First-principles data

## strontium ruthenium oxide SrRuO₃ [Cmmm]
r2SCAN results
bulk modulus: 155 GPa
observed: SrRuO3 (Pnma): bulk modulus 171.5 GPa (polycrystal, speeds of sound)

## amorphous Si0.5Y0.5O1.5N0.17 on 4H-SiC
dielectric-dependent PBE0 results
remark: a learned potential made the glass
calculated insulator gap: 6.51 eV

## magnesium iridium oxide MgIr₂O₆ [P4₂/mnm]
r2SCAN results
bulk over shear modulus: 2.29
longitudinal sound speed: 6.37 km/s
transverse sound speed: 3.35 km/s
mean sound speed: 3.74 km/s
Debye temperature: 508 K
minimum lattice thermal conductivity: 1.5 W/(m K)

## ordered In₀.₂₅Ga₀.₅Al₀.₂₅Sb₀.₁₂₅As₀.₈₇₅ [Pm]
r²SCAN+rVV10 results
shear modulus: 39 GPa
Young's modulus: 97 GPa

## LiCu3MnS4 [P-43m], neutral Cu-on-Mn antisite, 36-atom cell, from the pure elements
PBEsol results
formation energy: 1.44 eV

## cerium cadmium chloride CeCdCl₆ [C2/m]
HSE06 results
calculated band gap: 2.85 eV

## nowackiite (Cu₆Zn₃As₄S₁₂), Mg_Cu center, site 9b, x/a = 0.04, y/b = 0.59, z/c = 0
r²SCAN with HSE06 band edges results
remark: further charges may be stable
transition level above valence band (+1/-1): 1.01 eV
transition level below conduction band (+1/-1): 0.63 eV

## europium silver arsenide EuAgAs [P6₃/mmc]
HSE06 results
calculated gap of one spin: 0.70 eV